DFT results

When CoNi2 (space group I4/mmm) (+0.5% biaxial strain in the (001) plane) is calculated with PBEsol+DMFT, the electronic heat capacity coefficient γ is 73.44 mJ/(mol K²). When Sr6Sn2Si (space group P-62m) is calculated with r²SCAN, the energy above hull is 38 meV/atom, the cohesive energy is 3.06 eV/atom, the states at Fermi level is 0.016 per eV per atom, the unenhanced Sommerfeld coefficient is 0.36 mJ/(mol K²), the density is 3.97 g/cm³ and the formation energy with spin-orbit coupling is -0.619 eV/atom. We ran r²SCAN on B$_{2}$Be$_{2}$FKO$_{6}$Sr (space group P6$_{3}$/m) and found that its isochoric heat capacity (50 K) is 35 J/(mol K), its isochoric heat capacity (100 K) is 88 J/(mol K), its isochoric heat capacity (200 K) is 157 J/(mol K), its isochoric heat capacity (298 K) is 204 J/(mol K), its isochoric heat capacity (600 K) is 274 J/(mol K) and its isochoric heat capacity (1000 K) is 303 J/(mol K). We ran r2SCAN, harmonic on Al$_{3}$Hf$_{2}$TaTi (space group P6mm) and found that its ratio of the lowest phonon gap's upper edge to its lower (1 if there is no gap) by r2SCAN is 1, its zero-point energy by r2SCAN is 39.2 meV per atom and its vibrational entropy at 298 K by r2SCAN is 200.9 J/(mol K). When B$_{4}$PtSc (space group Pbam) is calculated with r²SCAN, the energy above hull is 95 meV/atom, the cohesive energy is 6.22 eV/atom, the states at Fermi level is 0.28 per eV per atom, the unenhanced Sommerfeld coefficient is 3.96 mJ/(mol K²), the density is 7.93 g/cm³ and the formation energy with spin-orbit coupling is -0.477 eV/atom. When HfN$_{2}$Nb (space group Pmma) is calculated with PBEsol+DMFT, the electronic heat capacity coefficient γ is 3.940 mJ/(mol K²). We ran PBEsol+DMFT on a slab model of the (101) surface of Co$_{2}$MoTi$_{3}$ (about 9 Å thick ({310} on the underlying cubic axes), with Ir for the outermost Co) and found that its electronic heat capacity coefficient γ is 27.348 mJ/(mol K²). When AsBi$_{2}$NNi$_{6}$ (space group Fm$\bar{3}$m) is calculated with PBEsol+DMFT, the electronic heat capacity coefficient γ is 16.30 mJ/(mol K²). When Hf$_{9}$NbO$_{3}$Ta$_{2}$ (space group P$\bar{3}$m1) is calculated with PBEsol+DMFT, the electronic heat capacity coefficient γ is 20.11 mJ/(mol K²). When BCo$_{2}$IrSc (space group P4/mmm) is calculated with r²SCAN, the energy above hull is 111 meV/atom, the cohesive energy is 5.83 eV/atom, the states at Fermi level is 0.32 per eV per atom, the unenhanced Sommerfeld coefficient is 3.75 mJ/(mol K²), the density is 9.71 g/cm³ and the formation energy with spin-orbit coupling is -0.464 eV/atom. When Al$_{3}$NbRh$_{2}$ (space group P4/mmm) is calculated with PBEsol+DMFT, the electronic heat capacity coefficient γ is 6.438 mJ/(mol K²). We ran r2SCAN+rVV10 on AgScSn2Te4 (space group P2/m) and found that its energy above hull is 73 meV/atom, its cohesive energy is 3.58 eV/atom, its states at Fermi level is 0.016 per eV per atom, its unenhanced Sommerfeld coefficient is 0.32 mJ/(mol K²), its density is 6.47 g/cm³ and its formation energy with spin-orbit coupling is -0.524 eV/atom. When CuInPd (space group I4mm) is calculated with r²SCAN, the energy above hull is 100 meV/atom, the cohesive energy is 3.75 eV/atom, the states at Fermi level is 0.32 per eV per atom, the unenhanced Sommerfeld coefficient is 2.25 mJ/(mol K²) and the density is 10.09 g/cm³. We ran r2SCAN+U on FeNi$_{2}$O$_{6}$Rh (space group R3) and found that its vibrational entropy (50 K) is 5 J/(mol K), its vibrational entropy (100 K) is 30 J/(mol K), its vibrational entropy (200 K) is 102 J/(mol K), its vibrational entropy (298 K) is 170 J/(mol K), its vibrational entropy (600 K) is 320 J/(mol K) and its vibrational entropy (1000 K) is 442 J/(mol K). We ran PET-OMAD-S (machine-learned potential) on NSnV$_{3}$ (space group Pm$\bar{3}$m) and found that its lowest optical phonon at the zone centre (negative if imaginary) is 174.7 cm⁻¹, its mean linear thermal expansion coefficient at 300 K is 8.922 10⁻⁶/K, its mean Grüneisen parameter at 300 K is 1.936, its heat capacity at constant pressure at 300 K is 105.65 J/(mol K) and its entropy at 298.15 K is 119.75 J/(mol K). When Ag3CrF7 (space group Cmmm) is calculated with r2SCAN+U, the energy above hull is 0.0 meV/atom, the states at Fermi level is 0.41 per eV per atom, the unenhanced Sommerfeld coefficient is 10.6 mJ/(mol K²) and the density is 5.50 g/cm³. We ran r²SCAN on Hf2Pd9Ga (space group P4/mmm) and found that its energy above hull is 1 meV/atom, its cohesive energy is 5.14 eV/atom, its states at Fermi level is 0.21 per eV per atom, its unenhanced Sommerfeld coefficient is 6.0 mJ/(mol K²), its density is 12.42 g/cm³ and its formation energy with spin-orbit coupling is -0.766 eV/atom. We ran r²SCAN on Ag2MgF8 (space group P21/c) and found that its isochoric heat capacity (50 K) is 53 J/(mol K), its isochoric heat capacity (100 K) is 117 J/(mol K), its isochoric heat capacity (200 K) is 192 J/(mol K), its isochoric heat capacity (298 K) is 228 J/(mol K), its isochoric heat capacity (600 K) is 261 J/(mol K) and its isochoric heat capacity (1000 K) is 270 J/(mol K). We ran r²SCAN on AgLaMgP$_{2}$ (space group P3m1) and found that its entropy at 298.15 K is 160.50 J/(mol K). We ran PBEsol+DMFT on Ir$_{8}$Ni (space group I4/mmm) (at 10 GPa) and found that its electronic heat capacity coefficient γ is 24.291 mJ/(mol K²). When AsCuO$_{6}$Pt (space group P$\bar{3}$1c) is calculated with r²SCAN, the energy above hull is 68 meV/atom, the cohesive energy is 4.10 eV/atom, the states at Fermi level is 0.33 per eV per atom, the unenhanced Sommerfeld coefficient is 6.93 mJ/(mol K²), the density is 7.82 g/cm³ and the formation energy with spin-orbit coupling is -0.831 eV/atom. We ran r²SCAN on Mg$_{70}$Ag$_{15}$Cu$_{15}$ glass (remark: a learned potential made the glass) and found that its vibrational entropy at 300 K is 4.10 k_B per atom and its zero-point energy is 31.9 meV/atom. We ran PBEsol+DMFT on hexagonal InNi$_{3}$ (-0.8% uniaxial strain along [1-100]) and found that its electronic heat capacity coefficient γ is 26.756 mJ/(mol K²). As measured, InNi3 (P63/mmc) has a Sommerfeld coefficient of 51.6 mJ/(mol K²) (with the phonons' share taken from Ni₃Sn, at a low temperature, from the heat capacity, on a sintered polycrystal). When CaLaMg$_{2}$ (space group P4/mmm) is calculated with r²SCAN, the energy above hull is 17 meV/atom, the cohesive energy is 2.46 eV/atom, the states at Fermi level is 0.58 per eV per atom, the unenhanced Sommerfeld coefficient is 5.44 mJ/(mol K²) and the density is 2.99 g/cm³.